{"formula": "Li₃Co₂Fe₂O₈", "sg": "No. 12", "xc": "r²SCAN+U", "net magnetic moment μ [Bohr magnetons per atom]": 0.00}
{"formula": "Na₃Sc(BO₃)₂", "sg": "No. 14", "xc": "DFT-r2SCAN", "volume per atom [Å³/atom]": 11.0, "expt.": "volume = 11.13 Å³/atom (153 K, diffraction)"}
{"formula": "Ru₂RhPt", "sg": "No. 99", "xc": "PET-MAD-S 1.6 (machine-learned potential)", "remark": "without LO-TO splitting", "highest optical phonon frequency at Γ [cm^-1]": 216}
{"formula": "TiAg₂In", "sg": "No. 225", "xc": "PET-OMAD-S (machine-learned potential)", "volume per atom [Å³/atom]": 17.5}
{"formula": "InTaS₂", "sg": "No. 187", "xc": "r²SCAN+rVV10", "net magnetic moment μ [Bohr magnetons per atom]": 0.00}
{"formula": "Ta₃Sb₂", "sg": "No. 166", "xc": "PET-OMAD, quasi-harmonic to first order (on a structure that the potential relaxed and DFT didn't)", "mean linear thermal expansivity at 300 K calculated with a machine-learned force field (MLFF) [ppm/°C]": 7.5, "mean linear thermal expansion coefficient from 300 to 1000 K predicted by a machine-learning potential [ppm/°C]": 7.7, "mean Grüneisen constant at 300 K using a machine-learned force field": 1.50, "linear thermal expansion coefficient along the a axis at 300 K from a machine-learning potential [ppm/°C]": 8.3, "linear thermal expansion coefficient along the b axis at 300 K from a machine-learned potential [ppm/°C]": 8.3, "axial thermal expansivity (1/c)(dc/dT) at 300 K from an ML potential [ppm/°C]": 6.0}
{"formula": "AgGa", "sg": "P-6m2", "xc": "DFT-r2SCAN", "lowest optical phonon frequency at Γ (imaginary shown as negative) [cm^-1]": 78.47, "basal-plane resistivity due to electron-phonon scattering at 300 K [uOhm cm]": 12.60, "c-axis electron-phonon resistivity at 300 K [uOhm cm]": 11.69, "electron-phonon coupling strength λ": 0.683, "300 K electron mean free path [nm]": 9.227}
{"formula": "BaMg₂In₂", "sg": "No. 139", "case": "wavelength: 300, thickness: 10", "xc": "DFT-PBEsol", "minimum plasma frequency over polarization directions [eV]": 4.18, "second-highest principal plasma energy divided by the highest": 0.81, "reflectivity at 300 nm [%]": 62, "LSPR quality factor −ε′/ε″ (λ = 300 nm)": 1.06, "lightness index L*": 79, "redness (a*)": 2}